Computed values

## SnSi7Ge8 [F-43m]
DFT-r2SCAN results
V/N: 22.2 Å³/atom

## 211 MAX phase Ti₂AlC
DFT-r2SCAN results
V/N: 13.9 Å³/atom

## V(HF2)F2 [C2/m]
DFT-r2SCAN results
V/N: 12.6 Å³/atom

## Cs₃Rb₃Se₂S₄ [P6̄2m]
r2SCAN+rVV10 results
V/N: 37.9 Å³/atom

## 2H delafossite copper indium oxide
DFT-PBEsol results
V/N: 13.5 Å³/atom
lab value: CuInO2 (R-3m): volume = 13.60 Å³/atom (diffraction)

## YCoSi2 [Cmcm]
DFT-PBEsol results
V/N: 15.6 Å³/atom

## Cs₃Pb₃Bi [Cm]
DFT-r2SCAN results
V/N: 50.9 Å³/atom

## Sr₂BC₂N₂(CN) [Cm]
DFT-r2SCAN results
V/N: 16.7 Å³/atom

## TiSi₃C₄ [P3m1]
DFT-PBEsol results
V/N: 10.9 Å³/atom

## Al₃PSb₂ [I4̄m2]
DFT-PBE results
V/N: 27.0 Å³/atom

## Ca4LaO(BO3)3 [Cm]
DFT-r2SCAN results
V/N: 12.9 Å³/atom
lab value: volume = 13.01 Å³/atom (diffraction)

## cesium hafnium iodide (Cs₂HfI₆) [Fm3̄m]
DFT-r2SCAN results
V/N: 45.6 Å³/atom
lab value: volume = 43.46 Å³/atom (diffraction)

## Li2CoSiO4 [Pm]
r2SCAN+U results
V/N: 10.3 Å³/atom

## Sn₂O [P3̄m1]
DFT-PBE results
V/N: 20.7 Å³/atom

## GaBPSb [P3m1]
PET-MAD-S 1.6 (machine-learned potential) results
V/N: 19.2 Å³/atom

## CoRuP [F4̄3m]
DFT-r2SCAN results
V/N: 12.7 Å³/atom